Simulation summary

Cd2AsI in R3m by WC => calculated E$_{gap}$ 0.00 eV
Li$_2$Ca$_2$Ta$_3$O$_{10}$(001) surface in I4/mmm, alternate slab termination by r²SCAN => E$_{surf}$ 1.33 J m-2
rock-salt magnesium sulphide by B3LYP => calculated E$_{gap}$ 4.16 eV
Li$_4$MnOF$_4$ in I4/mmm by r²SCAN => magnetic moment 0.00 μB per atom
WTeMo2O12 in P4, -0.75% biaxial strain in the (100) plane by B3LYP => calculated E$_g$ (direct) 2.250 eV
MgZn7O8 in P3m1, neutral Zn vacancy (site 6 of 7), 48-atom cell by revPBE (remark: doubtful: the moment doesn't fit the electron count, so bands are partly filled on this k-mesh) => M$_{tot}$ per cell 1.802 Bohr magnetons, largest single-site spin moment (m$_{max}$) 0.379 Bohr magnetons
Pt$_2$Al$_3$ in P-3m1 by r²SCAN => heat of formation -1.09 eV per atom [measured: formation enthalpy = -475 kJ/mol (quoted from the de Boer and Pretorius compilations)]
AlInP$_2$ in P-4m2 by revPBE => calculated E$_{gap}$ 1.70 eV [measured: In0.5Al0.5P (zincblende random alloy, F-43m): smallest direct gap = 2.6 eV (film, low-temperature optical absorption)]
Cs$_2$Cd$_2$BiSb in Pmm2 by r2SCAN+rVV10 => magnetic moment 0.00 μB per atom
CuMn$_2$O$_6$ in P-31m by PBEsol+DMFT at 600 K => proportion of states on the magnetic ions at the poorer edge of the DMFT band gap, defined as 0 if the gap is absent or set by a broad band 0.0 %, DMFT lasting moment m averaged over the Mn sites 2.2 Bohr magnetons
LuMgCo$_4$ in F-43m, double counting: fixed, kelvin: 600 by PBEsol+DMFT at 600 K with a fixed double counting => proportion of states on the magnetic ions at the poorer edge of the DMFT band gap, defined as 0 if the gap is absent or set by a broad band 0.0 %
tetragonal strontium tungstate by HSE => calculated minimum vertical gap between the valence and conduction bands 6.18 eV, ρ$_{calc}$ 6.26 g/cm3, energy relative to competing phases -134 meV/atom [measured: density = 6.354 g/cm³ (scheelite)]
A15 Mo3Ga in Pm-3n by PET-OMat-S (machine-learned potential) => mean atomic volume 15.2 Å3/atom [measured: volume = 15.05 Å³/atom (45 K, diffraction)]
calcite CaCO3 in R-3c by rSCAN => effective mass of electrons 1.90 m_0
TiPtSi in F-43m, lattice fixed to that of HfPtSi by DFT-LDA => calculated E$_{gap}$ 0.80 eV
O3-type potassium chromite by derived from harmonic phonons (r2SCAN+U, with PBE+U's Born charges) => harmonic volumetric heat capacity at 298 K (r2SCAN+U) 2.71 MJ/(m³·K)